rhombohedral TlIO3 (R3m) was studied in HSE06, where its calculated direct band gap equals 3.80 eV, its calculated band gap with SOC equals 3.54 eV and its calculated lowest direct energy gap with spin–orbit effects equals 3.55 eV.
monoclinic GaAl2N3 (gallium aluminum nitride) (Cm) was studied in HSE06, where its calculated direct band gap equals 4.68 eV. When GaAl2N3 (alloy, P63mc) is measured, the band gap is 4.87 eV (film, optical transmittance and reflectance).
Within HSE06, orthorhombic Cs2Mn3Se4 (cesium manganese selenide) (Ibam) is found to have a calculated direct band gap of 3.36 eV.
CsCuPuTe3 (Cmcm) was studied in r2SCAN+rVV10, where its calculated direct band gap equals 0.21 eV and its calculated band gap with SOC equals 0.13 eV.
Within HSE06, trigonal BaVTeO6 (P-31c) is found to have a calculated direct band gap of 3.20 eV and a calculated band gap with SOC of 3.17 eV.
trigonal NiGeIrO6 (P-31c) was studied in HSE06, where its calculated direct band gap equals 1.47 eV.
trigonal Ca2Bi2Se5 (calcium bismuth selenide) (P-3m1) was studied in GW (G0W0@r2SCAN), where its calculated direct band gap equals 1.62 eV, its QP renormalization factor Z_VBM equals 0.76, its spectral weight of the quasiparticle peak at the CBM equals 0.79, its calculated band gap with SOC equals 0.93 eV and its calculated lowest direct energy gap with spin–orbit effects equals 0.93 eV.
Within r²SCAN, orthorhombic Sr2CuF6 (strontium copper fluoride) (Pba2) is found to have a calculated direct band gap of 1.27 eV.
Within r2SCAN+rVV10, triclinic Cu2SiO3(SeO3) (P1) is found to have a calculated direct band gap of 0.69 eV.
orthorhombic Sr5Co2F16 (strontium cobalt fluoride) (Ccce) was studied in r2SCAN+U, where its calculated direct band gap equals 2.58 eV.
Within HSE06, TbOAt (P4/nmm) (remark: 4f levels left out) is found to have a calculated direct band gap of 3.92 eV, a calculated band gap with SOC of 2.95 eV and a calculated lowest direct energy gap with spin–orbit effects of 3.07 eV.
Within HSE06, rhombohedral LiBi(CO3)2 (R-3) is found to have a calculated direct band gap of 5.35 eV, a calculated band gap with SOC of 4.29 eV and a calculated lowest direct energy gap with spin–orbit effects of 4.41 eV.
Within HSE06, rhombohedral RbRhSe2 (rubidium rhodium selenide) (R-3m) is found to have a calculated direct band gap of 1.86 eV and a calculated band gap with SOC of 1.75 eV.
Within HSE06, monoclinic LaCrO4 (lanthanum chromium oxide) (P21/c) is found to have a calculated direct band gap of 2.39 eV, a volumetric mass density of 5.15 g/cm^3 and an energy above the convex hull of competing phases of 14 meV atom⁻¹.
Within HSE06, orthorhombic Na5CoH8 (sodium cobalt hydride) (Cmmm) is found to have a calculated direct band gap of 4.25 eV and a calculated band gap with SOC of 3.98 eV.